crystal & symmetry & case & theory & atomic volume [Å³ per atom] & experimental value \\
\hline
AgAuTa$_{3}$ & Fmm2, no. 42 & ordered Fmm2 structure & DFT-r2SCAN & 17.5 & - \\
Ti2CoAl5 & P4/mmm & at 1.5 GPa & EAM (force field) & 15.8 & - \\
LiReO$_{4}$ (lithium perrhenate) & P$\bar{1}$, no. 2 & - & DFT-r2SCAN & 14.4 & volume 14.47 Å³/atom (diffraction) \\
Pd$_{6}$ScTa & Cmmm, no. 65 & - & PET-OMat-S (machine-learned potential) & 15.7 & - \\
Ga$_{4}$HgP$_{4}$S & R3m, no. 160 & - & DFT-r2SCAN & 21.2 & - \\
Cu$_{2}$GeMgTe$_{4}$ & I$\bar{4}$2m, no. 121 & 4 GPa & vdW-DF-cx & 27.2 & - \\
TaW2B4 & Immm & - & r2SCAN+rVV10 & 9.8 & - \\
N$_{2}$Sn$_{3}$Sr$_{9}$ & P$\bar{3}$m1, no. 164 & - & DFT-r2SCAN & 31.3 & - \\
N$_{2}$O$_{5}$Ti$_{4}$ & P$\bar{1}$, no. 2 & - & DFT-r2SCAN & 10.5 & - \\
rutile-type ruthenium(IV) oxide & - & - & DFT-r2SCAN & 10.5 & volume 10.46 Å³/atom (diffraction) \\
SrGa$_{2}$S$_{4}$ (strontium thiogallate) & Fddd, no. 70 & - & rev-vdW-DF2 & 23.4 & - \\
Al$_{3}$As$_{3}$BSb & P3m1, no. 156 & - & HISS+SOC & 21.8 & - \\